Computed values

VSbF5 in C2/c by r²SCAN+U => calculated bandgap energy 1.24 eV
C14H20BN in P21/m by r²SCAN+rVV10 => Vzz at the B nucleus 2.06 ×10²¹ V/m², B quadrupolar asymmetry parameter ηQ 0.11, size of the B NMR quadrupolar coupling CQ 2.02 MHz, highest NQR transition frequency for B 1.01 MHz, Vzz at the N nucleus -4.67 ×10²¹ V/m², N quadrupolar asymmetry parameter ηQ 0.03
ordered GaAs0.875P0.125 in F-43m, phosphorus interstitial (P_{i}), defect formation energy minimized over growth conditions by r²SCAN with HSE06 band edges => energy of formation for net charge +1 with the electron chemical potential at the VBM 3.21 eV, energy of formation for net charge 0 with the electron chemical potential at the VBM 3.29 eV, energy of formation for net charge -1 with the electron chemical potential at the VBM 4.17 eV
R-3m Bi(01-12) on I41/amd ZrSiO4(110) by r²SCAN+rVV10 (remark: this method failed a lab check: work of separation) => work of separation per unit area 0.33 J/m^2
Li6MoO6 in R-3 by DFT-r2SCAN (remark: without LO-TO splitting) => maximum zone-center phonon frequency (no LO-TO splitting) 761 1/cm
CuAu5Zn6 in Immm by DFT-r2SCAN => Cu 3d projected DOS at the Fermi level (states/eV per Cu atom) 0.060, Au 5d projected DOS at the Fermi level (states/eV per Au atom) 0.052, Zn 3d projected DOS at the Fermi level (states/eV per Zn atom) 0.005
Hf3RhCo2Al3 in P-62m, (10-10) face, 17.8 Å thick film by DFT (LDA) => electronic density of states near the Fermi level (within about 0.2 eV) 0.725 states/eV per atom
MnSe2O5 in C2/c, (110) surface, ending in Se over O by r²SCAN+U => surface energy 0.29 J/m^2
V2RhIr in Cmmm by DFT-r2SCAN => enthalpy of formation -0.51 eV per atom
Zr3Fe8Ga in P3m1 by DFT-r2SCAN => average Bader volume per Zr atom 14.1 Å3, average Bader volume per Fe atom 14.2 Å3, average Bader volume per Ga atom 16.4 Å3
CuGaSeS in I212121, magnesium-for-copper substitution (MgCu) by DFT-HSE06 => trap level Et − Ev (0/+) 1.72 eV, trap depth Ec − Et (0/+) 0.02 eV
NbWCr2 in Fm-3m by DFT-r2SCAN => V/N 14.2 Å³/atom
Zr2Au3 in P4/nmm by DFT-r2SCAN => calculated bandgap energy 0.00 eV
Ge3N4 in P31c by DFT-r2SCAN => V/N 12.4 Å³/atom
Sr3InO in Pm-3m, biaxial ε∥ = -2%, (001) plane by SevenNet-l3i5 (machine-learned potential) (remark: without LO-TO splitting) => maximum zone-center phonon frequency (no LO-TO splitting) 254 1/cm
Sb2Si2O7 in C2/m by DFT-r2SCAN => total magnetic moment per atom 0.00 μB per atom
BiO2 in Pnna by DFT-r2SCAN => C44 34.2 GPa, C55 62.9 GPa, C66 11.1 GPa
Cd(OH)2 in Cm, negative charge carriers (e⁻) by r²SCAN with spin–orbit coupling => Seebeck coefficient S at T = 600 K and doping concentration 1e+18 cm⁻³ -442 uV/K, Seebeck coefficient S at T = 600 K and doping concentration 1e+19 cm⁻³ -249 uV/K, Seebeck coefficient S at T = 600 K and doping concentration 1e+20 cm⁻³ -90 uV/K
MgNbRhZn in F-43m by DFT-r2SCAN => unscreened plasma frequency 0.94 eV, rms electron group velocity at EF 2.16 ×10⁵ m/s, λ × ρ0 147 ×10⁻¹⁶ Ω m²
C12H14N4O6Zn in P-1, under an applied pressure of 2 GPa by rVV10 => wavenumber of the lowest-lying optical phonon at the Brillouin zone centre (negative if imaginary) 41.87 1/cm
C-H-Si glass (24 at.% H and 9 at.% Si, balance C, mass density 2.157 g cm⁻³) by r²SCAN+rVV10 (remark: a learned potential made the glass) => tensile modulus 175.242 GPa, mean coordination 3.387, mean bond length 1.593 Å, energy of formation ΔEf 0.333 eV per atom, pressure P 3.296 GPa
ZrNiIr in P63/mmc, (21-30) face, ISPIN = 1 by DFT-r2SCAN => surface energy 2.23 J/m^2
Li2SrSiS4 in I-42m by DFT-HSE06 => calculated lowest direct bandgap 3.797 eV; vs measured: band gap = 3.94 eV (powder, 295 K, diffuse reflectance)
CeH2Cl6 in C2/c by r²SCAN+rVV10 => Vzz at the Ce nucleus -9.03 ×10²¹ V/m², Ce quadrupolar asymmetry parameter ηQ 0.31, Vzz at the H nucleus 2.42 ×10²¹ V/m², H quadrupolar asymmetry parameter ηQ 0.01, size of the H NMR quadrupolar coupling CQ 0.167 MHz, highest NQR transition frequency for H 0.126 MHz